Simulation summary

crystal; space group; system; theory; remark; result; measured
RaAl4S7; Pmn21; at 600 K; DFT (r2SCAN); -; "a-axis phonon thermal conductivity κph 0.66 W m⁻¹ K⁻¹; b-direction phonon thermal conductivity kph 0.87 W m⁻¹ K⁻¹; lattice part of the thermal conductivity along c 1.1 W m⁻¹ K⁻¹"; -
monoclinic Cr2 Mn1 Te6; C2/m; -; r²SCAN+rVV10; -; calculated energy gap including spin-orbit interaction 0.00 eV; -
hexagonal Al6 La1 Pd4; P-6m2; -; DFT (r2SCAN); -; "CIE 1976 lightness 81; color coordinate a* 0.00; CIE b* 10; C* (CIELAB color) 10"; -
hexagonal Cu1 In3 La3 Pt2; P-62m; -; DFT (r2SCAN); -; phonon energy at 50% accumulation of the 77 K electrical resistivity 9.5 meV; -
Li4P2S6; P-3m1; F on S's site, site 6i at 0.44 0.56 0.75, in the growth that favours it most; r²SCAN with HSE06 band edges; further charges may be stable; defect formation energy with EF halfway between the VBM and CBM 1.25 eV; -
rhombohedral Cd4 Mg1 Se5; R3m; -; hybrid DFT (HSE06); -; calculated bandgap energy 1.7 eV; -
tetragonal La1 Ni1 O2; P4/mmm; -; DFT (PBEsol); doubtful; mean atomic volume 13 Å³ per atom; -
α-cobalt(II) metavanadate; C2/m; -; PBEsol+U; -; "clamped-ion dielectric permittivity ε(∞) 6.43; lattice contribution to the static dielectric constant 10.5; optical index n 2.54; optical birefringence 0.241; reflectivity below the band gap 0.189; electronic polarizability αe 15.1 Å³ per formula unit"; -
monoclinic C6 Ge1 Si5 Sn2; Cm; -; r²SCAN+rVV10+SOC; -; electronic density of states near the Fermi level (within about 0.4 eV) 0.090 states/eV per atom; -
HfCuSi; Pnma; (001) surface, ending in Cu over Si; DFT (r2SCAN); -; work function Φ 4.6 eV; -
orthorhombic Al2 Fe3 Si4; Cmcm; -; BEEF-vdW; -; "unit-cell edge length a 3.652 Å; lattice constant b 12.216 Å; cell parameter along the c axis 10.072 Å"; a = 3.669, b = 12.385, c = 10.147 Å (293 K, diffraction, on the paper's own axes)
tetragonal Ca4 S5 Sn1; I4/mmm; (110) face; r²SCAN+rVV10; -; E_surf 0.6 J/m^2; -
monoclinic Ca1 I2 N2 Sr3; Cm; -; r²SCAN+rVV10; -; "mean Sr Bader volume 19.2 Å^3; mean Ca Bader volume 14.5 Å^3; mean N Bader volume 23.6 Å^3; mean I Bader volume 42.7 Å^3"; -
orthorhombic Al2 O5 Zr1; Cmcm; +0.5% equibiaxial strain in (001); DFT (r2SCAN); -; "lowest ω_opt(Γ) (< 0 if imaginary) -36.54 1/cm; direction-averaged optical dielectric constant 3.443; direction-averaged n(0) 1.856"; -
monoclinic cuprous telluride (Cu2Te); C2/m; neutral Te self-interstitial (Te_i), 24-atom supercell; rVV10; -; electronic density of states near the Fermi level (within about 0.4 eV) 0.329 states/eV per atom; -
tetragonal Au1 Zn1 Zr2; I4/mmm; -; DFT (r2SCAN); -; "modulus of elasticity in shear 32.0 GPa; E 88.0 GPa; Poisson's ratio (μ) 0.37; D_calc 9.71 g/cc; bulk modulus (K) 113 GPa; AU 4.5"; -
tetragonal Fe1 Ir3 La2 P4; P-4m2; -; DFT (r2SCAN); -; E_form -1.1 eV per atom; -
tetragonal C4 La5 Ni4; I-4m2; -; DFT (r2SCAN); -; "D_calc 6.39 g/cc; energy relative to competing phases 10 meV/atom; atomization energy per atom 5.59 eV per atom; density of states at the Fermi energy 0.48 per eV per atom"; -
LiNd2OsO6; P21/c; -; DFT (r2SCAN); 4f levels left out; "hull distance 0.0 meV/atom; D_calc 7.96 g/cc; net non-4f magnetic moment 0.00 μB per formula unit; spin-orbit-corrected formation energy per atom -2.660 eV per atom"; -
orthorhombic B1 S3 Sc4; Cmmm; -; DFT (r2SCAN); -; DOS at the Fermi level 0.23 per eV per atom; -
YZn2AlGa; P4/nmm; 1 + 1 superlattice; PET-MAD-S 1.6 (machine-learned potential); -; mean atomic volume 18 Å³ per atom; -
HfMo2C3; P-3m1; -; DFT (PBEsol); -; "electronic density of states near the Fermi level (within about 0.2 eV) 0.514 states/eV per atom; Hill-averaged shear modulus GH 149.0 GPa; VRH-averaged elastic modulus E 387.2 GPa; elastic stiffness coefficient c11 551.9 GPa; elastic stiffness coefficient c12 168.3 GPa; elastic stiffness coefficient c13 242.4 GPa"; -
monoclinic Bi1 La1 Li2 Te4; P2/m; -; DFT (r2SCAN); -; hole effective mass mh* harmonically averaged over directions 0.301 m0; -
hexagonal Cu1 In3 Mg3 Ni2; P-62m; -; DFT (r2SCAN); -; "interband ε2 at 3 eV 18; interband ε2 at 5 eV 4.9"; -